{"formula": "BaPdPb2Sn", "sg": "I4mm, No. 107", "xc": "r2SCAN meta-GGA", "energy above the convex hull [meV atom⁻¹]": 0.0, "cohesive energy [eV atom⁻¹]": 3.61, "electronic density of states at the Fermi level N(EF) [per eV per atom]": 0.37, "unenhanced Sommerfeld coefficient γ [mJ/(mol K²)]": 4.35, "density ρ [g/cm³]": 8.86, "SOC-corrected formation energy [eV atom⁻¹]": -0.600}
{"formula": "HfNiAs2", "sg": "P6_3/mmc, No. 194", "xc": "PET-MAD, harmonic, at constant volume, on a structure that the potential relaxed and DFT didn't", "harmonic heat capacity at 298 K by a learned potential [J/(mol K)]": 94.0}
{"formula": "NiPt6Sn", "sg": "P4/mmm, No. 123", "xc": "r2SCAN meta-GGA", "energy above the convex hull [meV atom⁻¹]": 44, "cohesive energy [eV atom⁻¹]": 5.45, "electronic density of states at the Fermi level N(EF) [per eV per atom]": 0.86, "unenhanced Sommerfeld coefficient γ [mJ/(mol K²)]": 16.32, "density ρ [g/cm³]": 18.16, "SOC-corrected formation energy [eV atom⁻¹]": -0.176}
{"formula": "Ra2SrMoO6", "sg": "I4/m, No. 87", "xc": "r2SCAN+U, harmonic", "r2SCAN+U vibrational entropy S_vib at 298 K [J/(mol K)]": 289, "lowest vibrational frequency among modes that double the unit cell (r2SCAN with Hubbard U, negative for an unstable mode) [cm⁻¹]": 43, "high-to-low edge ratio of the lowest vibrational band gap in r2SCAN with a Hubbard U correction (1 if no gap exists)": 1.33, "highest zone-centre mode frequency from r²SCAN+U, neglecting LO–TO splitting [cm⁻¹]": 785, "imaginary soft-mode frequency from r2SCAN with a Hubbard U correction (most negative value, 0 if none) [cm⁻¹]": 0, "lowest ω_opt(Γ) (r2SCAN+U, < 0 if imaginary) [cm⁻¹]": 34}
{"formula": "Ca2Ni3CuAs4", "sg": "P-4m2, No. 115", "xc": "r2SCAN meta-GGA", "energy above the convex hull [meV atom⁻¹]": 12, "cohesive energy [eV atom⁻¹]": 4.04, "electronic density of states at the Fermi level N(EF) [per eV per atom]": 0.35, "unenhanced Sommerfeld coefficient γ [mJ/(mol K²)]": 8.3, "density ρ [g/cm³]": 6.24}
{"formula": "AlPO4", "sg": "I-4", "lab value": "AlPO4 (P3121): heat capacity 93.18 J/(mol K) (298.15 K, evaluated compilation); AlPO4 (hexagonal, P3121): standard entropy 91 J/(mol K) (298.15 K); AlPO4 (high cristobalite, cubic, F-43m): linear thermal expansion coefficient 1.93 10⁻⁶/K (above transition at 202 C, high-temperature XRD); AlPO4 (α-quartz type, P3121): Grüneisen parameter 0.608 (298 K, ultrasonic pulse)", "xc": "DFT (PBEsol)", "lowest optical phonon frequency at Γ (imaginary shown as negative) [cm⁻¹]": 112.5, "average linear CTE at room temperature [ppm/K]": 14.84, "Grüneisen constant γ at room temperature": 0.493, "heat capacity at room temperature under constant pressure [J/(mol K)]": 92.88, "S_298.15 [J/(mol K)]": 97.86}
{"formula": "MoWIr2Co4", "sg": "Amm2, No. 38", "case": "superlattice with a 1 + 1 repeat", "xc": "PBEsol+DMFT", "Sommerfeld coefficient γ [mJ/(mol K²)]": 32.240}
{"formula": "Ti2CrIr", "sg": "P4/mmm, No. 123", "xc": "PBEsol+DMFT", "Sommerfeld coefficient γ [mJ/(mol K²)]": 7.400}
{"formula": "Ba2CuO3", "sg": "Immm, No. 71", "case": "ε = +1% along [001], all other strain components zero", "xc": "PBEsol+DMFT", "Sommerfeld coefficient γ [mJ/(mol K²)]": 2.022}
{"formula": "Ru2O2BrF3", "sg": "C2, No. 5", "xc": "PBEsol+DMFT", "Sommerfeld coefficient γ [mJ/(mol K²)]": 3.480}
{"formula": "CrTa4Te4", "sg": "Pbam", "xc": "r2SCAN+rVV10", "energy above the convex hull [meV atom⁻¹]": 0.0, "cohesive energy [eV atom⁻¹]": 5.60, "electronic density of states at the Fermi level N(EF) [per eV per atom]": 0.19, "unenhanced Sommerfeld coefficient γ [mJ/(mol K²)]": 4.14, "density ρ [g/cm³]": 9.01, "SOC-corrected formation energy [eV atom⁻¹]": -0.367}
{"formula": "MgNi2O4", "sg": "I4_1/amd, No. 141", "xc": "r2SCAN+U", "S_vib(50 K) [J/(mol K)]": 2.8, "S_vib(100 K) [J/(mol K)]": 16.8, "S_vib(200 K) [J/(mol K)]": 60.9, "S_vib(298 K) [J/(mol K)]": 105.0, "S_vib(600 K) [J/(mol K)]": 207.2, "S_vib(1000 K) [J/(mol K)]": 291.2}